DFT results

| compound | space group | system | method | result | observed |
|---|---|---|---|---|---|
| CH$_3$F | P2$_1$/c | - | DFT (LDA) | theoretical smallest direct gap 6.551 eV | - |
| BaBeSiO$_4$ | Cm | - | hybrid DFT (HSE06) | theoretical smallest direct gap 6.379 eV | - |
| La$_4$N$_2$S$_3$ | C2/c | - | hybrid DFT (HSE06) | theoretical smallest direct gap 2.674 eV | - |
| C$_5$H$_{13}$N$_3$O$_3$ | P-1 | +1% biaxial strain in the (001) plane | HSE06+D3(BJ) | theoretical smallest direct gap 5.774 eV; energy relative to the unstrained cell 0.199 meV/atom; mean in-plane stress, positive in tension 0.427 GPa | - |
| Ga$_2$PN | Pmc2$_1$ | - | GW (G₀W₀@HSE06) | theoretical smallest direct gap 1.465 eV | - |
| ZnO | I4cm | -4.5% biaxial strain in the (110) plane | DFT (r2SCAN) | theoretical smallest direct gap 1.381 eV | unstrained ZnO (P63mc): band gap = 3.2 eV (bulk) |
| HgPbF6 | R-3 | on the lattice of HgRhF6 | DFT-PBEsol | theoretical smallest direct gap 1.308 eV | - |
| Cs2AuCdO | P21/m | (010) surface, 9.7 Å film | hybrid DFT (HSE06) | theoretical smallest direct gap 0.838 eV | - |
| CsLiCdO$_2$ | C2/m | - | WC | theoretical smallest direct gap 1.726 eV | - |
| α-cristobalite SiO2 | P41212 | - | DFT-PBEsol | theoretical smallest direct gap 5.571 eV | SiO2 (P42/mnm): optical gap = 8.75 eV (single crystal, 290 K, optical absorption threshold) |
| Cs$_2$SbOF$_5$ | I4mm | on the lattice of Cs2BiOF5 | DD-RSH-CAM | theoretical smallest direct gap 8.882 eV | - |
| Au$_3$TaSe$_2$Te$_2$ | Cmm2 | on the lattice of Ag3TaSe2Te2 | r2SCANh | theoretical smallest direct gap 1.997 eV | - |
| CsAgH$_2$I$_4$ | I422 | on the lattice of CsKH2I4 | DFT (r2SCAN) | theoretical smallest direct gap 1.359 eV | - |
| Be$_2$Zn$_3$Se$_5$ | R3m | - | DD-r2SCANH | theoretical smallest direct gap 3.479 eV | - |
| rock-salt BaO | Fm-3m | - | optB88-vdW | theoretical smallest direct gap 2.110 eV | smallest direct gap = 3.98 eV (NaCl type, single crystal, 2 K, direct gap at X point) |
| Cs$_2$K$_2$ZnP$_2$ | R-3m | -0.75% biaxial strain in the (11-20) plane | vdW-DF3-opt1 | theoretical smallest direct gap 1.108 eV | - |
| C$_6$H$_{18}$N$_8$O$_6$Se$_2$ | P-1 | - | DD-PBE0 | theoretical smallest direct gap 5.282 eV | - |
| Sc$_2$InN$_3$ | P-3m1 | - | GW (G₀W₀@PBE) | theoretical smallest direct gap 3.092 eV | - |
| HfO$_2$ | C2/m | (0 1 0) face, 11.8 Å film | hybrid DFT (HSE06) | theoretical smallest direct gap 5.450 eV | bulk HfO2 (phase not stated): smallest direct gap = 5.9 eV |
| Sr$_2$GeO$_4$ | P2$_1$/m | at 4 GPa | evGW0@r2SCAN | theoretical smallest direct gap 6.484 eV | - |
| zinc-blende InN | - | +1.2% uniaxial strain along [111] | PBEsol0 | theoretical smallest direct gap 0.982 eV | unstrained InN (zincblende, F-43m): band gap = 0.61 eV (direct) |
| Mg$_6$ZrTe$_8$ | Fm-3m | - | PBE0 | theoretical smallest direct gap 1.476 eV | - |
| MgGeP$_2$ | I-42d | +2.4% uniaxial strain along [001] | DFT-PBEsol | theoretical smallest direct gap 1.461 eV | unstrained MgGeP2 (sphalerite, F-43m): band gap = 2.0 eV |
| GeBi4Te7 | P-3m1 | +3% shear strain between [1-100] and [0001] | hybrid DFT (HSE06) | theoretical smallest direct gap 0.935 eV | unstrained GeBi4Te7 (P-3m1): band gap = 0.22 eV (0 K, intrinsic conductivity against temperature) |
| BaYBS$_4$ | C2/m | - | hybrid DFT (HSE06) | theoretical smallest direct gap 2.552 eV | - |
| Sb$_2$STe$_2$ | Cm | at 3 GPa | PBE0@PBE | theoretical smallest direct gap 1.100 eV | - |
| ordered Mg$_{0.5}$Zn$_{0.5}$O | Cmmm | at 4.5 GPa | DSH | theoretical smallest direct gap 5.389 eV | Mg0.5Zn0.5O (alloy, P63mc): band gap = 4.5 eV (film) |
| GeSi$_5$ | Imm2 | - | evGW0@PBEsol | theoretical smallest direct gap 1.556 eV | - |
| ScCd3AlO6 | R3m | at 16 GPa | GW (G₀W₀@PBEsol) | theoretical smallest direct gap 1.868 eV | - |
| LiIn4F5 | I4/m | - | hybrid DFT (HSE06) | theoretical smallest direct gap 1.284 eV | - |
| LaCu4In | F-43m | - | hybrid DFT (HSE06) | theoretical smallest direct gap 0.674 eV; hole mass (harmonic mean over directions) 0.171 m_e | - |
| MgZn$_2$Te$_3$ | P31m | - | MN12-SX | theoretical smallest direct gap 2.206 eV | - |